formula	space group	theory	result	experiment
indium phosphate (InPO4)	I4_1/amd, #141	r2SCAN	lowest zone-center optical phonon frequency (negative if imaginary) 107.7 cm-1; αV/3 (300 K) 5.790 ppm/°C; linear thermal expansivity normal to the c-axis at 300 K 7.131 ppm/°C; c-axis coefficient of thermal expansion (CTE) at 300 K 3.108 ppm/°C; macroscopic Grüneisen parameter at 300 K 1.054; CP(T = 300 K) 100.44 J/(mol K)	-
B2AsBi	P-4m2, #115	PET-OMAD-S (machine-learned potential)	lowest zone-center optical phonon frequency (negative if imaginary) 115.2 cm-1; αV/3 (300 K) 4.733 ppm/°C; linear thermal expansivity normal to the c-axis at 300 K 6.680 ppm/°C; c-axis coefficient of thermal expansion (CTE) at 300 K 0.839 ppm/°C; macroscopic Grüneisen parameter at 300 K 0.754; CP(T = 300 K) 76.24 J/(mol K)	-
CaF2	Pnma	PET-OMAD-S (machine-learned potential)	lowest zone-center optical phonon frequency (negative if imaginary) 83.58 cm-1; αV/3 (300 K) 20.35 ppm/°C; macroscopic Grüneisen parameter at 300 K 1.545; CP(T = 300 K) 67.68 J/(mol K); entropy S at T = 298.15 K 72.96 J/(mol K)	CaF2 (Fm-3m): linear thermal expansion coefficient 19 10⁻⁶/K (approximate), heat capacity 67.03 J/(mol K), standard entropy 68.83 J/(mol K) (298 K); CaF2 (fluorite, Fm-3m): Grüneisen parameter 1.839 (295.5 K, pulse ultrasonic)
Cr3Si-type Ta3Pt	-	r2SCAN	lowest zone-center optical phonon frequency (negative if imaginary) 63.01 cm-1; αV/3 (300 K) 5.790 ppm/°C; macroscopic Grüneisen parameter at 300 K 1.754; CP(T = 300 K) 100.20 J/(mol K); entropy S at T = 298.15 K 160.72 J/(mol K)	-
Al2BAs3	I-4m2, #119	PET-OMAD-S (machine-learned potential)	lowest zone-center optical phonon frequency (negative if imaginary) 86.53 cm-1; αV/3 (300 K) 4.857 ppm/°C; macroscopic Grüneisen parameter at 300 K 0.669; CP(T = 300 K) 126.96 J/(mol K); entropy S at T = 298.15 K 147.18 J/(mol K)	-
gallium(III) sulfide (Ga2S3)	Imm2, #44	PBEsol	lowest zone-center optical phonon frequency (negative if imaginary) 78.60 cm-1; αV/3 (300 K) 9.126 ppm/°C; macroscopic Grüneisen parameter at 300 K 0.544; CP(T = 300 K) 111.65 J/(mol K); entropy S at T = 298.15 K 144.65 J/(mol K)	Ga2S3 (Cc): heat capacity 24.999 cal/(mol K) (298 K); Ga2S3 (monoclinic ordered metal-deficient zinc blende, Cc): standard entropy 142.8 J/(mol K) (powder, 298 K, integration of measured heat capacity)
magnesium metagermanate (MgGeO3)	C2/m, #12	PBEsol	lowest zone-center optical phonon frequency (negative if imaginary) 103.8 cm-1; average ε∞ 3.427; αV/3 (300 K) 7.493 ppm/°C; macroscopic Grüneisen parameter at 300 K 0.988; CP(T = 300 K) 90.90 J/(mol K); entropy S at T = 298.15 K 81.85 J/(mol K)	MgGeO3 (R-3): linear thermal expansion coefficient 7.77 10⁻⁶/K (333 K, X-ray powder diffraction); MgGeO3 (phase not stated): standard entropy 70.5 J/(mol K) (298 K)
ScGaAl2N4	Cm, #8	PET-OMAD-S (machine-learned potential)	lowest zone-center optical phonon frequency (negative if imaginary) 171.5 cm-1; αV/3 (300 K) 3.280 ppm/°C; macroscopic Grüneisen parameter at 300 K 0.703; CP(T = 300 K) 136.80 J/(mol K); entropy S at T = 298.15 K 112.64 J/(mol K)	-
Hf2MoRu	P4/mmm, #123	r2SCAN	lowest zone-center optical phonon frequency (negative if imaginary) 107.1 cm-1; αV/3 (300 K) 7.185 ppm/°C; linear thermal expansivity normal to the c-axis at 300 K 7.753 ppm/°C; c-axis coefficient of thermal expansion (CTE) at 300 K 6.047 ppm/°C; macroscopic Grüneisen parameter at 300 K 1.725; CP(T = 300 K) 99.48 J/(mol K)	-
SrLuAgSe3	Cmcm, #63	r2SCAN	lowest zone-center optical phonon frequency (negative if imaginary) 37.06 cm-1; αV/3 (300 K) 18.00 ppm/°C; macroscopic Grüneisen parameter at 300 K 1.704; CP(T = 300 K) 149.40 J/(mol K); entropy S at T = 298.15 K 259.38 J/(mol K)	-
InB4P4Sb	I-4, #82	PET-OMAD-S (machine-learned potential)	lowest zone-center optical phonon frequency (negative if imaginary) 128.1 cm-1; αV/3 (300 K) 3.963 ppm/°C; macroscopic Grüneisen parameter at 300 K 0.749; CP(T = 300 K) 178.4 J/(mol K); entropy S at T = 298.15 K 169.2 J/(mol K)	-
VWNbRu	F-43m	r2SCAN	lowest zone-center optical phonon frequency (negative if imaginary) 165.0 cm-1; αV/3 (300 K) 6.157 ppm/°C; macroscopic Grüneisen parameter at 300 K 1.814; CP(T = 300 K) 95.36 J/(mol K); entropy S at T = 298.15 K 119.56 J/(mol K)	-
CdAlBiTe	R3m, #160	r2SCAN	lowest zone-center optical phonon frequency (negative if imaginary) 32.51 cm-1; αV/3 (300 K) 6.602 ppm/°C; linear thermal expansivity normal to the c-axis at 300 K 6.351 ppm/°C; c-axis coefficient of thermal expansion (CTE) at 300 K 7.104 ppm/°C; macroscopic Grüneisen parameter at 300 K 0.711; CP(T = 300 K) 95.52 J/(mol K)	-
Sc2InN3	P2/m, #10	r2SCAN	lowest zone-center optical phonon frequency (negative if imaginary) 120.1 cm-1; αV/3 (300 K) 8.406 ppm/°C; macroscopic Grüneisen parameter at 300 K 1.863; CP(T = 300 K) 119.64 J/(mol K); entropy S at T = 298.15 K 111.60 J/(mol K)	-
Y4AsTe3	Cmmm, #65	PET-OMAD-S (machine-learned potential)	lowest zone-center optical phonon frequency (negative if imaginary) 55.94 cm-1; αV/3 (300 K) 7.333 ppm/°C; macroscopic Grüneisen parameter at 300 K 1.035; CP(T = 300 K) 193.84 J/(mol K); entropy S at T = 298.15 K 312.40 J/(mol K)	-
cinnabar mercury telluride (HgTe)	-	r2SCAN	lowest zone-center optical phonon frequency (negative if imaginary) 19.68 cm-1; αV/3 (300 K) 29.34 ppm/°C; linear thermal expansivity normal to the c-axis at 300 K 30.19 ppm/°C; c-axis coefficient of thermal expansion (CTE) at 300 K 27.65 ppm/°C; macroscopic Grüneisen parameter at 300 K 0.923; CP(T = 300 K) 50.24 J/(mol K)	HgTe (F-43m): linear thermal expansion coefficient 4.6 10⁻⁶/K (300 K), Grüneisen parameter 0.46 (high-temperature value, thermal expansion), heat capacity 53.8 J/(mol K) (300 K); HgTe (zincblende, F-43m): linear thermal expansion coefficient 4 10⁻⁶/K (300 K)
InGaAlN3	Cm, #8	PET-OMAD-S (machine-learned potential)	lowest zone-center optical phonon frequency (negative if imaginary) 129.4 cm-1; αV/3 (300 K) 3.545 ppm/°C; macroscopic Grüneisen parameter at 300 K 0.740; CP(T = 300 K) 106.92 J/(mol K); entropy S at T = 298.15 K 103.32 J/(mol K)	-
PdCo3Si4	R3, #146	PET-OMAD-S (machine-learned potential)	lowest zone-center optical phonon frequency (negative if imaginary) 138.3 cm-1; αV/3 (300 K) 10.21 ppm/°C; macroscopic Grüneisen parameter at 300 K 2.059; CP(T = 300 K) 177.28 J/(mol K); entropy S at T = 298.15 K 184.88 J/(mol K)	-
AuCoO2	R-3m	PBEsol	lowest zone-center optical phonon frequency (negative if imaginary) 108.5 cm-1; αV/3 (300 K) 6.323 ppm/°C; linear thermal expansivity normal to the c-axis at 300 K 5.407 ppm/°C; c-axis coefficient of thermal expansion (CTE) at 300 K 8.154 ppm/°C; macroscopic Grüneisen parameter at 300 K 1.429; CP(T = 300 K) 75.00 J/(mol K)	-
TaRh	P4/mmm, #123	PBEsol	lowest zone-center optical phonon frequency (negative if imaginary) 140.2 cm-1; αV/3 (300 K) 7.709 ppm/°C; macroscopic Grüneisen parameter at 300 K 2.296; CP(T = 300 K) 49.66 J/(mol K); entropy S at T = 298.15 K 74.82 J/(mol K)	-
aluminum telluride (Al2Te3)	Imm2, #44	PBEsol	lowest zone-center optical phonon frequency (negative if imaginary) 33.34 cm-1; αV/3 (300 K) 9.524 ppm/°C; macroscopic Grüneisen parameter at 300 K 0.607; CP(T = 300 K) 116.55 J/(mol K); entropy S at T = 298.15 K 193.25 J/(mol K)	Al2Te3 (phase not stated): heat capacity 121.2 J/(mol K) (298 K)
aluminum diboride (AlB2)	P6/mmm, #191	PET-OMAD-S (machine-learned potential)	lowest zone-center optical phonon frequency (negative if imaginary) 291.2 cm-1; αV/3 (300 K) 11.73 ppm/°C; linear thermal expansivity normal to the c-axis at 300 K 7.984 ppm/°C; c-axis coefficient of thermal expansion (CTE) at 300 K 19.21 ppm/°C; macroscopic Grüneisen parameter at 300 K 2.021; CP(T = 300 K) 48.78 J/(mol K)	heat capacity 43.64 J/(mol K) (AlB2 type)
Sc4YN5	I4/m	PBEsol	lowest zone-center optical phonon frequency (negative if imaginary) 200.6 cm-1; αV/3 (300 K) 8.440 ppm/°C; linear thermal expansivity normal to the c-axis at 300 K 7.933 ppm/°C; c-axis coefficient of thermal expansion (CTE) at 300 K 9.455 ppm/°C; macroscopic Grüneisen parameter at 300 K 1.860; CP(T = 300 K) 197.0 J/(mol K)	-
ScNiAl2	Cmcm, #63	r2SCAN	lowest zone-center optical phonon frequency (negative if imaginary) 164.4 cm-1; αV/3 (300 K) 9.977 ppm/°C; macroscopic Grüneisen parameter at 300 K 1.427; CP(T = 300 K) 91.16 J/(mol K); entropy S at T = 298.15 K 98.96 J/(mol K)	-